crystal	symmetry	case	method	remark	result	lab value
(100)-oriented BiMg₂VO₆ surface	No. 62	O termination above O and V, from the bulk band edges	r2SCAN meta-GGA	-	surface ionization energy 8.54 eV	-
LaCdSnH	No. 129	-	r2SCAN meta-GGA	-	nearest neighbours (La–H) 2.53 Å; nearest neighbours (Cd–Sn) 2.94 Å	-
CrB-type ScSi	-	-	optB88-vdW	-	energy of formation -0.82 eV per atom	-
Zn2Ga2O5	R3m	on the lattice of Cd2Ga2O5	MACE-MPA-0+D3(BJ) (machine-learned potential)	-	lowest optical phonon at the zone centre (negative if imaginary) 47.92 cm⁻¹	-
NiAuTe₂	No. 166	-	HSE06 hybrid DFT	-	sizes of the largest moments within atomic spheres (Ni) 1.05 μB	-
NiAs-type IrSn	P63/mmc	-	r2SCAN meta-GGA	-	permittivity at 633 nm (ε1) -8.5; permittivity at 633 nm (ε2) 17	-
AlAsSiS	No. 156	+1% (0001) biaxial strain	HSE06+D3	-	strain normal to the (0001) plane -0.840 %	-
Zr₂Zn₃	No. 127	-	r2SCAN meta-GGA	-	shear modulus 47.1 GPa; Young's modulus 124 GPa; Poisson ratio 0.32; density 7.07 g/cm³; hydrostatic bulk modulus 113 GPa; universal anisotropy index 3.6	-
K2LiIF6	P-1	-	r2SCAN meta-GGA	-	energy of formation -2.37 eV per atom	-
KHoBeF₆	No. 11	-	r2SCAN meta-GGA	without LO-TO splitting	top optical phonon 861 cm⁻¹	-
Ir₃Zn	No. 65	-	vdW-DF-cx	-	lowest optical phonon at the zone centre (negative if imaginary) 57.64 cm⁻¹	-
(211)-oriented In₂GeTe₄ surface	No. 82	-	r2SCAN meta-GGA	may be polar	surface energy 0.21 J/m²	-
ZnAlSbTe	No. 160	-	r2SCAN meta-GGA	-	bulk modulus 52 GPa	-
HoRh(110)/aluminum nitride (10-10) stack	-	-	r²SCAN+rVV10 with HSE06 band edges	this method failed a lab check: a barrier's change between two metals on one substrate; 4f levels left out	electron barrier 2.59 eV; hole barrier 3.05 eV	-
MnH₂Cl₆	No. 15	-	r²SCAN+U+rVV10	-	effective density of valence states at 300 K 1.1e+20 per cm³; distance to the next valence band of its spin 0.09 eV; distance to the valence top of the other spin 0.03 eV	-
Nb₈Ge	No. 69	-	r2SCAN meta-GGA	-	mean Bader basin volume (Nb) 17.5 Å³; mean Bader basin volume (Ge) 19.4 Å³	-
K₃Na₂SnP₃	No. 64	potassium monovacancy, 16g site at (0.17, 0.23, 0.82)	r²SCAN+rVV10 with HSE06 band edges	further charges may be stable	transition level above valence band (0/-1) 0.50 eV; transition level below conduction band (0/-1) 1.33 eV	-
Fe(SeO3)2	P21/c	-	r²SCAN+U	-	energy above hull 85 meV/atom; density 3.86 g/cm³	-
Ca₃MoO₆	No. 12	-	r2SCAN meta-GGA	-	energy of formation -2.90 eV per atom	-
HgS₀.₃₈₁Te₀.₆₁₉	No. 154	random mixed crystal	r²SCAN+rVV10	-	mixing energy 26.4 meV/atom; interaction parameter 0.224 eV per shared site; density 8.50 g/cm³; volume above Vegard's law 1.7 %	-
tetragonal scheelite BiVO₄	-	native oxygen interstitial	HSE06 hybrid DFT	further charges may be stable	transition level above valence band (+2/0) 0.86 eV; transition level below conduction band (+2/0) 2.42 eV; transition level above valence band (0/-2) 1.76 eV; transition level below conduction band (0/-2) 1.53 eV	-
Fe₆IrSi	No. 123	-	r²SCAN + spin-orbit coupling	-	magnetic anisotropy field 1.2 T; magnetic hardness parameter 0.54; bound on the energy product 796 kJ/m³; spin magnetisation 2.00 T	-
NaTlCu₂F₈	No. 97	-	r2SCAN meta-GGA	-	hole mass (in the ab plane) 22 m_e	-
Cu3Al	Pmmn	dilute Ag solute	r2SCAN meta-GGA	it replaces Cu	heat of solution at saturation 0.58 eV; change of volume 6.4 Å³ per solute atom	-
A15 Nb₃Ir	-	-	rMS-RPBEl	-	volume 16.9 Å³ per atom	volume = 16.92 Å³/atom (diffraction)
ScZrNi	No. 8	-	r2SCAN meta-GGA	-	mean Bader basin volume (Sc) 13.5 Å³; mean Bader basin volume (Zr) 21.4 Å³; mean Bader basin volume (Ni) 22.2 Å³	-
Ta₂Mn₃Si	No. 166	-	SevenNet-l3i5 (machine-learned potential)	-	lowest optical phonon at the zone centre (negative if imaginary) 107.4 cm⁻¹	-
Hf₃Ni₇	No. 2	-	r2SCAN meta-GGA	-	elastic constant (C24) -19.0 GPa; elastic constant (C25) 12.1 GPa; elastic constant (C26) 17.8 GPa; elastic constant (C34) 18.2 GPa; elastic constant (C35) -5.1 GPa; elastic constant (C36) -3.0 GPa	-
Zr₅Sn₃	No. 193	-	r2SCAN meta-GGA	-	interband ε2 (0.5 eV) 43; interband ε2 (0.75 eV) 33; interband ε2 (1 eV) 22; interband ε2 (1.25 eV) 23; interband ε2 (1.5 eV) 24; interband ε2 (2 eV) 21	-
Sr2SnVO6	P21/c	-	r²SCAN+U	-	mean Bader charge (Sr) 1.63 e; mean Bader charge (Sn) 2.57 e; mean Bader charge (V) 2.24 e; mean Bader charge (O) -1.34 e	-
ZnSe	P63mc	-	r2SCAN meta-GGA	-	bulk modulus 65 GPa	ZnSe (F-43m): bulk modulus = 61.8 GPa
amorphous GeO₂-doped SiO₂ (16 mol% GeO₂)	-	-	r²SCAN with HSE06's shift	a learned potential made the glass	theoretical Tauc gap 6.264 eV; refractive index at 633 nm 1.501	-